Simulation summary

Q: What does r²SCAN give for BaGe3 [I4/mmm]?
A: The nearest neighbours (Ge–Ge) is 2.48 Å and the nearest neighbours (Ba–Ge) is 3.45 Å.

Task: estimate the r²SCAN result for CaPdAgSi2 (100) [I-4m2, #119] (8.4-Å-thick slab).
Answer: surface energy 1.13 J/m²

Task: estimate the GGA-PBEsol result for BaPbTi2O6 [Amm2].
Answer: electron effective mass 0.75 electron masses

Q: What does r2SCAN+rVV10 give for CsRbCa2Bi2 [P4mm] (at 300 K)?
A: The lattice thermal conductivity within one 100 nm grain (a) is 1.4 W/(m K), the lattice thermal conductivity within one 100 nm grain (b) is 1.4 W/(m K) and the lattice thermal conductivity within one 100 nm grain (c) is 0.53 W/(m K).

Task: estimate the r²SCAN result for PtCuZn3Sn2 [P6_3/mmc, #194] (remark: metallic, and in good metals electrons carry most of the heat).
Answer: bulk over shear modulus 2.68, longitudinal sound speed 4.03 km/s, transverse sound speed 2.01 km/s, mean sound speed 2.26 km/s, Debye temperature 259 K and minimum lattice thermal conductivity 0.66 W/(m K)

Task: estimate the r²SCAN result for ScPdAl [P-62m, #189].
Answer: reflectance (450 nm) 53 %, reflectance (550 nm) 61 %, reflectance (633 nm) 60 % and reflectance (650 nm) 58 %

Q: What does PBEsol+D3(BJ) give for GaAl3N4 [C2/m, #12] (under biaxial strain of -0.5% in the (001) plane)?
A: The theoretical smallest direct gap is 3.472 eV.
In the lab, Al0.75Ga0.25N (alloy, wurtzite, P63mc) shows a band gap of 5.25 eV (film, 300 K, deep-UV photoluminescence).

Q: What does r2SCAN with HSE06 band edges give for barium-site potassium in Ba2InSbO6 [Fm-3m, #225] (optimal growth conditions for forming the defect) (remark: further charges may be stable)?
A: The formation energy with Fermi level at valence band top (charge +1) is 2.04 eV, the formation energy with Fermi level at valence band top (charge 0) is 1.66 eV and the formation energy with Fermi level at valence band top (charge -1) is 2.24 eV.

Q: What does r²SCAN give for LaBiF6 [Amm2, #38]?
A: The energy above hull is 22 meV/atom, the cohesive energy is 4.97 eV/atom, the density is 6.90 g/cm³ and the formation energy with spin-orbit coupling is -3.460 eV/atom.

Task: estimate the r2SCAN+SOC result for Ga substituting for Ge in ZrCuGe [I4/mmm] (10% Ga).
Answer: density of states within about 0.4 eV of the Fermi level 0.360 states/eV per atom

Q: What does r²SCAN give for Ca2YMgSe4 [P2/m, #10]?
A: The shear modulus is 38.6 GPa, the Young's modulus is 95.9 GPa, the Poisson ratio is 0.24, the density is 4.39 g/cm³, the hydrostatic bulk modulus is 61.9 GPa and the universal anisotropy index is 0.48.

Q: What does GGA-PBEsol give for AlGaN2 [R3m]?
A: The volume is 10.9 Å³ per atom.

Task: estimate the r2SCAN+rVV10 shifted to the HSE06 gap result for CdBeTe2 [Pmc21].
Answer: theoretical onset above band gap 0.44 eV, onset of direct absorption at 10 per μm 3.49 eV, direct absorption at 589 nm 0.00 per μm and efficiency of an ideal solar cell 0.5 μm thick by direct absorption 8.5 %

Task: estimate the r²SCAN result for the (001) surface of RhSb [Pnma] (ending in Sb over Rh).
Answer: surface energy 1.02 J/m²

Task: estimate the HSE result for Pd2CoNiSb8 [P-1, #2] (under biaxial strain of +1.5% in the (001) plane).
Answer: volume 21.7 Å³ per atom

Q: What does r2SCAN+rVV10 give for CuI [P3m1]?
A: The energy above hull is 13 meV/atom, the cohesive energy is 2.97 eV/atom, the density is 6.04 g/cm³ and the formation energy with spin-orbit coupling is -0.166 eV/atom.
When CuI (F-43m) is measured, the cohesive energy is 2.65 eV per atom. When CuI (marshite, F-43m) is measured, the density is 5.68 g/cm³ (measured specific gravity) and the formation enthalpy is -67.8 kJ/mol (298 K).

Task: estimate the GGA-PBEsol result for a neutral Cs interstitial in Cs2Hg3Se4 [C2/m] (36-atom cell).
Answer: largest shift of a host atom 3.127 Å

Q: What does r²SCAN give for SrNbGe3 [P63/mmc]?
A: The resistivity times mean free path along worst axis is 33.6 ×10⁻¹⁶ Ω m².

Task: estimate the HSE result for In-for-Si substitution at the Ag/Si interface, Ag(111) on Si(111) (areal density 1.95 × 10¹⁴ cm⁻²) (remark: another sort of site lies lower; a lone dopant may differ; an idealized interface; the same calculation in r2SCAN failed its lab check).
Answer: segregation energy (from the interior of Si) -0.69 eV and shift of the electron barrier (doped less clean) -0.04 eV

Q: What does r2SCAN+rVV10 shifted to the HSE06 gap give for Ca4SnTe5 [I4/mmm]?
A: The refractive index at 589 nm (across c) is 1.83 and the refractive index at 589 nm (along c) is 3.14.

Q: What does r²SCAN give for MgZrZn10 [Pmmm]?
A: The elastic constant (C44) is 37.6 GPa, the elastic constant (C55) is 57.0 GPa and the elastic constant (C66) is 64.4 GPa.

Task: estimate the r²SCAN result for Ag3Ge5P6 [I-43m, #217] (T = 300 K).
Answer: median speed (heat carriers) 1.3 km/s

Q: What does r2SCAN+DMFT at 600 K with a fixed double counting, paramagnetic, with an assumed rate for phonons give for Th11Fe12C18 [I-43m] (double counting: fixed, bands: r2scan, kelvin: 600)?
A: The resistivity at 600 K by DMFT is 177 μΩ cm and the paramagnet's Seebeck coefficient at 600 K by DMFT is -4 μV/K.

Task: estimate the r2SCAN+rVV10 result for CsAuPaTe3 [Cmcm, #63].
Answer: energy above hull 0.0 meV/atom, cohesive energy 4.16 eV/atom, density 7.35 g/cm³ and formation energy with spin-orbit coupling -0.988 eV/atom